Computed values

Gd2B3C2 in No. 65 by DFT-HSE06 → calculated band gap 0.0 eV
Fr2AgCmF6 in No. 225 by DFT-HSE06 → calculated band gap 4.4 eV
calcium oxide CaO in No. 186 by DFT-HSE06 → calculated band gap 4.8 eV [lab value: CaO (rocksalt, Fm-3m): band gap 6.9 eV]
NiGe4As2 in No. 62 by DFT-HSE06 → calculated band gap 0.0 eV
SnSi3 in Fmm2 by DFT-HSE06 → calculated band gap 0.6 eV
Rb3GdSi2O7 in No. 194 by DFT-r2SCAN → calculated band gap 4.3 eV
MgCd3S2Se2 in R3m by DFT-HSE06 → calculated band gap 1.8 eV
hexagonal ZnIn2S4 in P-3m1 by DFT-HSE06 → calculated band gap 1.0 eV [lab value: ZnIn2S4 (phase not stated): band gap 2.2 eV]
cesium lutetium zinc selenide CsLuZnSe3 in No. 63 by DFT-HSE06 → calculated band gap 3.1 eV
rubidium silver indium oxide RbAgIn2O4 in No. 187 by DFT-HSE06 → calculated band gap 2.2 eV
Y6P3SeS2 in C2/m by DFT-r2SCAN → calculated band gap 0.0 eV
M'-YTaO4 in No. 13 by G0W0 with spin-orbit coupling → calculated band gap 6.3 eV [lab value: optical gap 5.1 eV (at an unstated temperature, from absorption and luminescence, on a powder)]
rubidium magnesium tin sulfide Rb2MgSnS4 in No. 82 by DFT-HSE06 → calculated band gap 3.6 eV
MgAgSb in F-43m by DFT-HSE06 → calculated band gap 0.0 eV [lab value: MgAgSb (I-4c2): band gap 0.16 eV (estimate from experiment)]
KLiSeO4 in Imm2, F-43m order by PBE0 → calculated band gap 6.6 eV
CaAl2C2 in P-3m1 by DFT-HSE06 → calculated band gap 1.6 eV
ZrRh6Zn5 intermetallic in No. 65 by DFT-r2SCAN → calculated band gap 0.0 eV
Ni3Al2ZnGa intermetallic in No. 12 by LDA (VWN) → calculated band gap 0.0 eV
MgHN in No. 40 by DFT-HSE06 → calculated band gap 3.9 eV
manganese rhodium arsenide MnRhAs in No. 129 by DFT-r2SCAN → calculated band gap 0.0 eV
MnInAl2 intermetallic in No. 139 by HISS → calculated band gap 0.0 eV
cesium beryllium uranium fluoride CsBe2UF8 in No. 155 by DFT-HSE06 → calculated band gap 3.3 eV
indium gallium arsenide InGa2As3 in No. 20 by AM05 → calculated band gap 0.2 eV
Pr3Tl5 intermetallic in No. 63 by DFT-r2SCAN (remark: 4f levels left out) → calculated band gap 0.0 eV